r2SCAN+rVV10 gives CsPdPS₄ (space group No. 140) a theoretical smallest valence-to-conduction band separation at the same k-point of 1.79 eV.

When RuAs2 (Pnnm) at ambient pressure is measured, the volume is 16.61 Å³/atom (diffraction). PET-OMat-S+D3(BJ) (machine-learned potential) predicts that marcasite-type RuAs2 (space group Pnnm) (at 2 GPa) has an average volume per atom of 16.4 A^3/atom.

r²SCAN gives Ga₂TeSe₄ (space group No. 87) a density of 5.13 g/cc, a formation energy with respect to competing phases of -6 meV atom⁻¹ and a cohesive energy of 3.09 eV/atom.

HSE predicts that MgMnSe2 (space group Pna21) has a theoretical smallest valence-to-conduction band separation at the same k-point of 3.53 eV.

r2SCANh predicts that Ca₂Mg₂TiSiO₈ (space group No. 31) has a theoretical smallest valence-to-conduction band separation at the same k-point of 6.18 eV, a density of 3.14 g/cc and a formation energy with respect to competing phases of 44 meV atom⁻¹.

PET-MAD-S 1.6+D3(BJ) (machine-learned potential) gives a 2D slab of gallium selenide (space group No. 187) (3 layers) a cleaving energy of 0.31 J/m².

r²SCAN gives B2 PdCu (space group No. 221) an electron-phonon coupling strength λ of 0.097 and an electron mean free path (EMFP) at room temperature of 34.83 nm.

Measurements on CaCd2Sb2 (P-3m1) find a volume of 28.44 Å³/atom (diffraction). PET-OMAD-S (machine-learned potential) predicts that calcium cadmium antimonide (CaCd₂Sb₂) (space group No. 164) has an average volume per atom of 27.8 A^3/atom.

HSE gives Hg₂MoO₄·H₂O (space group No. 1) a theoretical smallest valence-to-conduction band separation at the same k-point of 3.58 eV.

GGA-PBEsol gives zinc-blende aluminum phosphide (+2% biaxial strain in the (001) plane) a strain energy of 6.066 meV atom⁻¹ and a mean biaxial stress (tension positive) of 2.359 GPa.

As measured, ScPt (Pm-3m) has a volume of 17.48 Å³/atom (diffraction). r²SCAN predicts that CsCl-type ScPt has an average volume per atom of 17.7 A^3/atom.

r²SCAN predicts that HfRuPdSi2 (space group I-4m2) has an enthalpy of formation of -0.73 eV/atom.

r²SCAN gives VRu (space group Pmma) a largest site-resolved magnetic moment of 0.63 μB, a Js of 0.00 T, a magnitude of the spin polarization at the Fermi level of 0.0 % and a magnetic energy difference ΔE = E_other − EFM (lowest-energy other order) of -13 meV per magnetic atom.

r²SCAN gives strontium copper arsenide (SrCu₄As₂) (space group No. 166) an enthalpy of formation of -0.41 eV/atom.

PET-MAD-S 1.6 (machine-learned potential) predicts that gamma-titanium aluminide (+1.5% biaxial strain in the (001) plane) has a lowest zone-center optical phonon frequency (negative if imaginary) of 287.8 cm-1.

HSE gives K2NiF4-type barium orthostannate a theoretical smallest valence-to-conduction band separation at the same k-point of 4.72 eV.

DFT-LDA predicts that zinc-blende cadmium sulfide (space group No. 216) (+2% biaxial strain in the (111) plane) has a strain energy of 6.282 meV atom⁻¹ and a mean biaxial stress (tension positive) of 2.046 GPa.

HSE gives GaAsCl8 (space group P-4) a theoretical VBM–CBM gap of 2.68 eV.

GGA-PBE gives Cs₃In₄Bi₄ intermetallic (space group No. 139) an enthalpy of formation of -0.30 eV/atom.

r2SCAN+rVV10 gives Ac2HfN2Se2 (space group I4/mmm) a theoretical VBM–CBM gap of 1.42 eV.

r²SCAN gives nickel aluminum silicide (Ni₃Al₂Si₄) (space group No. 164) a fraction of incident solar radiation absorbed by a flat surface of 43 %, a negative of the ratio of the real to the imaginary part of the permittivity at 633 nm of 0.00, a reflectivity R(λ = 633 nm) of 27 %, a visible light transmittance of a film 10 nm thick of 44 %, a reflectance contrast between polarisations at 633 nm of 2 points and a second-highest principal plasma energy divided by the highest of 1.

r2SCAN+rVV10 gives ZrICl (space group Pm) an average volume per atom of 28.0 A^3/atom.

r2SCAN+rVV10 predicts that rubidium cerium zinc telluride (Rb₂Ce₂ZnTe₅) (space group No. 63) has a density of 5.01 g/cc, a formation energy with respect to competing phases of 18 meV atom⁻¹ and a cohesive energy of 3.88 eV/atom.

PET-MAD-S 1.6 (machine-learned potential) predicts that Ag6AlBi (space group Pmm2) has a bulk modulus of 84 GPa.

As measured, Ca2Sn (Pnma) has a density of 3.47 g/cm³ (single crystal, 273 K). r2SCAN+rVV10 predicts that dicalcium stannide (space group No. 194) has a density of 3.72 g/cc, a formation energy with respect to competing phases of 11 meV atom⁻¹, a cohesive energy of 3.40 eV/atom and a Fermi-level density of states of 0.09 per eV per atom.

r²SCAN predicts that titanium boride (Ti₂B) (space group No. 63) has a theoretical VBM–CBM gap of 0.00 eV.

In experiments on Nb3Os (Pm-3n), the volume is 16.79 Å³/atom (diffraction). GGA-PBEsol gives A15 Nb3Os (space group Pm-3n) an average volume per atom of 16.7 A^3/atom.

DFT-LDA predicts that hafnium germanate (space group No. 65) has a CBM effective mass of 0.34 m0.

r²SCAN gives yttrium nickel silicide (Y₂NiSi₃) (space group No. 20) a magnetic moment per atom of 0.00 μB/atom.

r2SCAN+rVV10 predicts that SiPCl (space group No. 164) has an average volume per atom of 22.2 A^3/atom.

GGA-PBE gives Ca₂AuBi intermetallic (space group No. 11) a density of 6.95 g/cc, a formation energy with respect to competing phases of -32 meV atom⁻¹ and a cohesive energy of 3.20 eV/atom.

r2SCAN+rVV10 predicts that cesium manganese titanium selenide (CsMnTiSe₃) (space group No. 63) has an enthalpy of formation of -1.28 eV/atom.